DFT results

We ran r2SCAN+rVV10 on rhombohedral CmH₂I [R3̄m, #166] and found that its volume per atom is 18.6 Å³/atom.
When rhombohedral Ca₂N [R3̄m, #166] is calculated with r2SCAN+rVV10, the volume per atom is 23.7 Å³/atom. In the lab, it shows a volume of 24.02 Å³/atom (298 K, diffraction).
When Ce2HfVN5 [Cmc21] is calculated with r2SCAN meta-GGA, the volume per atom is 12.8 Å³/atom.
We ran PET-OMAD-S (machine-learned potential) on orthorhombic Ga₃N₂P [Imm2, #44] and found that its volume per atom is 13.8 Å³/atom.